Calculated properties

Task: estimate the r²SCAN, of the electrons alone, at long wavelengths result for orthorhombic BaBiAuO2 (space group No. 63).
Answer: index of refraction (n) 2.480 and birefringence δ 0.222

Q: What does r²SCAN give for hexagonal LaRh3Zn2 (space group No. 191)?
A: The net spin moment is 0.00 Bohr magnetons per atom.

Task: estimate the r²SCAN result for MnIr3Si2 (space group P21/m).
Answer: site magnetic moment (max.) 3.81 Bohr magnetons, saturation magnetic polarisation Js 0.00 T, absolute value of the spin polarization at EF 0.0 % and energetic preference for ferromagnetism over the lowest-lying alternative ordering -31 meV per magnetic atom

Task: estimate the r²SCAN+rVV10 result for monoclinic SbI3 (space group No. 12).
Answer: lowest optical phonon frequency at Γ 22 cm-1, ω_max(Γ) with LO–TO splitting 200 cm-1 and mean polar phonon frequency 42 cm-1

Q: What does GGA-PBEsol give for antiperovskite Co3SnC (space group No. 221)?
A: The heat of formation is -0.06 eV atom⁻¹.

Q: What does r²SCAN+rVV10 give for triclinic AgRhF6 (space group No. 2)?
A: The ρ is 5.22 g/cc, the decomposition energy (negative if stable) is -59 meV atom⁻¹ and the cohesive energy (E_coh) is 3.39 eV atom⁻¹.

Task: estimate the GGA-PBE result for diamond (C).
Answer: electron effective mass m* 0.42 m_0
When it is measured, the electron mass is 0.386 m_e (diamond, single crystal, conductivity, time-resolved cyclotron resonance).

Task: estimate the Boltzmann equation in PET-OMAD, on a structure that the potential relaxed and DFT didn't result for chalcopyrite AgGaS2 (temperature: 300).
Answer: relative coherence contribution to the lattice thermal conductivity at 300 K (BTE, machine-learned potential) 8 %, relative contribution of four-phonon processes to the scattering of heat-carrying modes at 300 K, from the Boltzmann transport equation with a machine-learned potential 32 % and thermal-conductivity-weighted median phonon mean free path at 300 K from the BTE with a machine-learning interatomic potential 25.2 nm

Q: What does r²SCAN+rVV10 give for monoclinic HfBr2Cl2 (space group No. 13)?
A: The cell volume per atom is 29.7 Å³ per atom.

Q: What does r²SCAN+U give for cubic NbMoF6 (space group No. 225)?
A: The heat of formation is -2.86 eV atom⁻¹.

Task: estimate the GGA-PBE result for B2 RhAl (space group No. 221).
Answer: electronic DOS in a window of about ±0.4 eV centered on the Fermi energy 0.300 states/eV per atom

Q: What does GGA-PBE give for L12 ScAl3?
A: The electronic DOS in a window of about ±0.2 eV centered on the Fermi energy is 0.327 states/eV per atom and the Fermi-surface average of vF is 7.331 10⁵ m/s.

Task: estimate the r²SCAN result for TbWC2 (space group Pnma).
Answer: cell volume per atom 13.1 Å³ per atom

Task: estimate the r²SCAN result for K2Ac3Te4 (space group P-3m1).
Answer: heat of formation -1.56 eV atom⁻¹

Q: What does r²SCAN give for trigonal Ti28Al16N17 (space group No. 156)?
A: The ρ is 4.28 g/cc, the decomposition energy (negative if stable) is 29 meV atom⁻¹, the cohesive energy (E_coh) is 5.74 eV atom⁻¹ and the electronic DOS g(EF) is 0.41 per eV per atom.

Q: What does r²SCAN give for trigonal Rh2BeSi2 (space group No. 164)?
A: The heat of formation is -0.63 eV atom⁻¹.

Q: What does phonons alone in PBEsol, at 300 K give for hexagonal Hf2CP (space group No. 194)?
A: The electron mean free path λ (300 K) is 5.3 nm.

Task: estimate the rev-vdW-DF2 result for rhombohedral InAlO3 (space group No. 160) ((0001) in-plane biaxial strain of -1%).
Answer: cell volume per atom 10.9 Å³ per atom

Task: estimate the GGA-PBE result for face-centered cubic Li.
Answer: cell volume per atom 20.8 Å³ per atom
Measurements on it find a volume of 21.35 Å³/atom (diffraction).

Task: estimate the vdW-DF-cx result for cubic NiCu3 (space group No. 221).
Answer: electronic DOS in a window of about ±0.2 eV centered on the Fermi energy 0.538 states/eV per atom

Q: What does PET-OMAD-S (machine-learned potential) give for cubic Al3BAs4 (space group No. 215)?
A: The isotropic average of the lattice thermal conductivity tensor at 300 K is 59.83 W m⁻¹ K⁻¹ and the mean κ_lat of the monoisotopic crystal at T = 300 K is 59.98 W m⁻¹ K⁻¹.

Q: What does r²SCAN give for tetragonal Ca2AsBr (space group No. 141)?
A: The ρ is 3.49 g/cc.

Q: What does r²SCAN+U give for tetragonal NaGdW2O8 (space group No. 82)?
A: The heat of formation is -2.67 eV atom⁻¹.

Task: estimate the r²SCAN, of the electrons alone, at long wavelengths result for monoclinic NaBeF3 (space group No. 9).
Answer: birefringence δ 0.007 and index of refraction (n) 1.324